Computed values

When C12H13IN2O4 [P21] is calculated with HSE, the calculated energy band gap is 3.53 eV. We ran HSE on Ba₂GeTe₂Se₂ [#62] and found that its calculated energy band gap is 1.70 eV. When tantalum dioxide fluoride (TaO₂F) [#74] (start: HSE06) is calculated with GW (G0W0 from HSE06), the calculated energy band gap is 5.48 eV. In experiments on TaO2F (perovskite-type with empty A site, Pm-3m), the band gap is 4.1 eV (powder, diffuse reflectance). When SrCaAu2Ga2 [P-3m1] is calculated with HSE12s+SOC, the calculated energy band gap is 0.00 eV.